Calculated properties

Formula & Space group & System & Functional & Remark & Result & experiment \\
\hline
cubic TaMnCoAl & No. 216 & - & r2SCAN & - & direction-averaged hole mass mh (harmonic mean) 0.667 m₀ & - \\
BiF3 & Pnma & - & r2SCAN & - & cell volume per atom 14 A^3/atom & BiF3 (Fm-3m): volume = 12.10 Å³/atom (295 K, diffraction) \\
orthorhombic SmYS2I2 & No. 25 & - & r²SCAN+rVV10 & 4f levels left out & formation energy relative to the convex hull 18 meV atom⁻¹; density ρ 4.42 g/cc; formation energy per atom including spin-orbit coupling -2.053 eV per atom & - \\
2H delafossite CuInO2 & - & - & HSE06+SOC & - & σ/τ (undoped, 900 K) 0.00046 ×10¹⁸ per Ω m s & - \\
hexagonal W2MoSe6 & No. 187 & at 1 GPa & mTASK & - & direction-averaged hole mass mh (harmonic mean) 0.834 m₀ & - \\
BaRhZn2 & R3m & (11-20) surface, 8.7 Å film & r2SCAN & - & WF 2.9 eV & - \\
half-Heusler ZrCoSn & - & - & r2SCAN & - & D(EF) with spin-orbit interaction 1.02 per eV per atom & - \\
LaZrIr & P4/nmm & - & r2SCAN & - & density of states at the Fermi energy 1.10 per eV per atom & - \\
tetragonal Hf2MnRu & No. 123 & - & r2SCAN & - & reflectance at 450 nm 47 %; reflectance at 550 nm 46 %; reflectance at 633 nm 48 %; reflectance at 650 nm 48 % & - \\
O3-NaCoO2 & No. 166 & - & r²SCAN+U & - & formation energy relative to the convex hull 0.0 meV atom⁻¹; density ρ 5.08 g/cc & - \\
Ca2Pd4Zn5 & Fmmm & - & r2SCAN & - & perceptual lightness L* 83; redness (a*) 2; b* value 11; C* 12 & - \\
VSn4 & Im-3m & - & r2SCAN & - & plasma frequency 3.69 eV; root-mean-square Fermi velocity 5.31 ×10⁵ m/s; interconnect figure of merit ρλ 22.6 ×10⁻¹⁶ Ω m² & - \\
orthorhombic CuBe31O32 & No. 42 & - & r2SCAN & - & density ρ 3.06 g/cc; energy relative to the most stable decomposition products 44 meV atom⁻¹; E_coh 6.19 eV per atom & - \\
rhombohedral LiRhF6 & No. 148 & - & r2SCAN & - & formation energy relative to the convex hull 0.0 meV atom⁻¹; E_coh 3.55 eV per atom; density ρ 3.87 g/cc & - \\
BaGeSe2 & Pmc21 & - & r²SCAN+rVV10 & - & electron effective mass me* along the b direction 0.36 m₀; electron mass parallel to the a-axis 0.50 m₀; electron effective mass along c 0.52 m₀ & - \\
trigonal Sr2(CN2)F2 & No. 164 & - & r2SCAN & - & Fröhlich coupling constant α for electrons 3.29; polaron binding energy E_pol (electron) 164 meV; m*_pol (electron) 1.3 m₀; hole Fröhlich parameter αh 14.5; ⟨ħω_LO⟩ 47 meV & - \\